DFT results

1. C14H14O3 (P-1): r2SCAN+rVV10 formation enthalpy -0.25 eV atom⁻¹
2. Y-Mg-Au compound YMgAu2 (P4/mmm): r2SCAN formation enthalpy -0.76 eV atom⁻¹
3. LaFe4P12 (Im-3): r2SCAN formation enthalpy -0.56 eV atom⁻¹
4. La6Fe2In (Immm): r2SCAN formation enthalpy -0.07 eV atom⁻¹
5. B2 HoHg: r2SCAN formation enthalpy -0.59 eV atom⁻¹
6. Sm2Sn2O7 (Fd-3m): r2SCAN formation enthalpy -2.83 eV atom⁻¹ [lab value: formation enthalpy -3059 kJ/mol (drop solution calorimetry with the oxides' enthalpies)]
7. Cs4H3Br (Pmmm): LDA formation enthalpy -0.69 eV atom⁻¹
8. Co3C (R-3c): PET-OMat-S (machine-learned potential) formation enthalpy 0.12 eV atom⁻¹ [lab value: Co3C (Pnma): formation enthalpy 3.95 kcal/mol (298 K)]